{"formula": "orthorhombic Zn2TiSe2S2", "sg": "Fmm2", "xc": "PBEsol", "volume per atom [A^3/atom]": 22.6}
{"formula": "HfRh", "sg": "Pm-3m", "xc": "r2SCAN", "volume per atom [A^3/atom]": 17.2, "observed": "volume = 16.80 Å³/atom (diffraction)"}
{"formula": "C20H46N2O2Zn2", "sg": "P-1", "xc": "HSE06+D3", "volume per atom [A^3/atom]": 8.2, "observed": "volume = 8.55 Å³/atom (100 K, diffraction)"}
{"formula": "HfZr3O6S2", "sg": "Pcca", "xc": "r2SCAN", "volume per atom [A^3/atom]": 12.4}
{"formula": "tetragonal V4Re5", "sg": "I4/mmm", "xc": "PET-OMat-S (machine-learned potential)", "volume per atom [A^3/atom]": 14.2}
{"formula": "cubic Zn7Al", "sg": "Fm-3m", "xc": "PET-OMAD-S (machine-learned potential)", "volume per atom [A^3/atom]": 14.4}
{"formula": "orthorhombic K2AgVSe4", "sg": "Fddd", "xc": "r2SCAN+rVV10", "volume per atom [A^3/atom]": 28.0, "observed": "volume = 28.67 Å³/atom (diffraction)"}
{"formula": "cubic InAs", "sg": "Pa-3", "xc": "GAM", "volume per atom [A^3/atom]": 28.9, "observed": "InAs (F-43m): volume = 27.79 Å³/atom (diffraction)"}
{"formula": "orthorhombic Pd8In2Al", "sg": "Immm", "xc": "r2SCAN", "volume per atom [A^3/atom]": 16.1}
{"formula": "Li2AgGaSiS5", "sg": "P21", "xc": "HSE06", "volume per atom [A^3/atom]": 20.4}
{"formula": "tetragonal HfTiMoPt", "sg": "I4/mmm", "xc": "MACE-MPA-0 (machine-learned potential)", "volume per atom [A^3/atom]": 17.0}
{"formula": "rhombohedral LiMgH3", "sg": "R3c", "xc": "mBEEF", "volume per atom [A^3/atom]": 9.4}